Within r2SCAN+U+rVV10, In2V3Cl8 [C2/m] is found to have a T_N of 18 K, a mean-field transition temperature T_MF of 69 K, a Curie–Weiss θ of -93 K, a magnon bandwidth of 13 meV and a largest spin-wave velocity of 5.5 km s⁻¹.

Within DFT (r2SCAN), Eu2Ti2O7 [Fd-3m] is found to have a Ti–O nearest-neighbor distance of 1.97 angstrom and a Eu–O nearest-neighbor distance of 2.21 angstrom.

Within DFT (r2SCAN), Ba2IrO4 [I4/mmm, #139] (-1% (001) biaxial strain) is found to have a lattice constant a of 3.982 angstrom, a length of lattice vector c of 13.44 angstrom, a volumetric mass density of 8.274 g cm⁻³, an average distance from each atom to its closest neighbor of 2.214 angstrom, a minimum first-shell coordination distance d_min of O of 1.991 angstrom and a longest center-to-vertex distance in the O coordination polyhedron of 2.078 angstrom. When unstrained Ba2IrO4 (K2NiF4-type layered perovskite, tetragonal, I4/mmm) is measured, a = 4.03, c = 13.333 Å.

tetragonal MnPd (101) on top of orthorhombic Si2N2O (110) was studied in r2SCAN+rVV10 with HSE06 band edges (remark: this method failed a lab check: a barrier's change between two metals on one substrate), where its Φ_Bn equals 4.05 eV and its Φ_Bp equals 2.60 eV.

Within r2SCAN's bands with HSE06's correction to the gap (with spin-orbit coupling), ZnInGaO4 [C2/m] (temperature: 300, carriers: electrons, doping: 19) is found to have a calculated E_gap with SO coupling of 3.06 eV. As measured, ZnInGaO4 (R-3m) has a band gap of 3.27 eV (powder, optical gap).

MnTaTe5 [Cmcm, #63] was studied in r2SCAN+rVV10, where its EFG V_zz (Mn) equals -1.48 ×10²¹ V/m², its η of the EFG at Mn equals 0.62, its magnitude of the Mn quadrupole coupling constant equals 11.8 MHz, its highest NQR transition frequency for Mn equals 3.32 MHz, its EFG V_zz (Ta) equals 2.89 ×10²¹ V/m² and its η of the EFG at Ta equals 0.37.

NiPd3O8 [C2/m, #12] was studied in Boltzmann equation in r2SCAN, where its proportion of κ_L due to wave-like phonon tunnelling at 300 K (Boltzmann equation, r2SCAN) equals 0.00 %, its max-to-min anisotropy ratio of the phonon thermal conductivity at 300 K from r²SCAN BTE calculations equals 1.48, its lattice contribution to the thermal conductivity along the least conducting axis at 300 K, calculated by solving the BTE with the r²SCAN functional equals 45.71 W/mK, its ⟨Γ/ω⟩ (phonon BTE, r2SCAN, 300 K) equals 0.40 % and its r²SCAN-calculated mean κ_ph at 300 K equals 54.5 W/mK.

Within DFT (r2SCAN), Pt3Be2(01-11) [P-3m1, #164] is found to have a WF of 4.90 eV.